Computed values

formula & space group & system & functional & remark & result & experiment \\
\hline
cubic Li$_2$As & Fm-3m & temperature: 300 & PET-OMAD, anharmonic (SCPH), at 300 K, on a structure that the potential relaxed and DFT didn't & - & volume at room temperature from SCPH with a machine-learned potential 18.44 Å^3/atom; MLP-based SCPH phonon entropy S$_{ph}$ at room temperature 85.5 J/(mol K) & - \\
SrBrCl & P-62m & - & r2SCAN, quasi-harmonic to first order, at constant pressure & - & r2SCAN isobaric heat capacity at room temperature 76.2 J/(mol K) & - \\
epsilon-ZrH$_2$ & I4/mmm & - & PET-OMAD-S (machine-learned potential) & - & lowest q = 0 optical phonon frequency ν$_{opt}$ (minus sign if imaginary) 1066 cm^-1; linear CTE α$_{avg}$ (300 K) 11.28 10⁻⁶/K; Grüneisen parameter at room temperature 2.276; constant-pressure heat capacity (Cp) at room temperature 30.90 J/(mol K); S_298.15 35.22 J/(mol K) & linear thermal expansion coefficient = 9.3 10⁻⁶/K (polycrystal, 297 to 573 K, X-ray diffraction), heat capacity = 30.99 J/(mol K) (298.15 K, evaluated compilation), standard entropy = 35 J/(mol K) (single crystal, 298 K) \\
orthorhombic AcPt & Pnma & - & PBEsol, quasi-harmonic to first order, at constant pressure & - & isobaric heat capacity C$_p$ at room temperature (PBEsol) 51.0 J/(mol K) & - \\
orthorhombic BaAl$_4$ & Fmmm & - & GGA-PBEsol & doubtful: differences from other cells or methods may come from unequal k-meshes, smearings or other settings & linear CTE α$_{avg}$ (300 K) 13.82 10⁻⁶/K; Grüneisen parameter at room temperature 1.365; constant-pressure heat capacity (Cp) at room temperature 116.35 J/(mol K); S_298.15 151.90 J/(mol K) & - \\
cubic LiCaP & F-43m & - & a learned potential, harmonic, at constant volume, on a structure that the potential relaxed and DFT didn't & - & harmonic heat capacity at 298 K by a learned potential 66.9 J/(mol K) & - \\
CaSnN2 & Pna21 & - & a learned potential, quasi-harmonic to first order, at constant pressure, on a structure that the potential relaxed and DFT didn't & - & C$_p$ at room temperature (MLIP) 77.6 J/(mol K) & - \\
carobbiite (KF) & - & at 15 GPa & GGA-PBE & - & constant-pressure heat capacity (Cp) at room temperature 44.98 J/(mol K); S_298.15 52.84 J/(mol K) & KF (Fm-3m) at ambient pressure: heat capacity = 49.04 J/(mol K) (298 K), standard entropy = 66.55 J/(mol K) (298 K) \\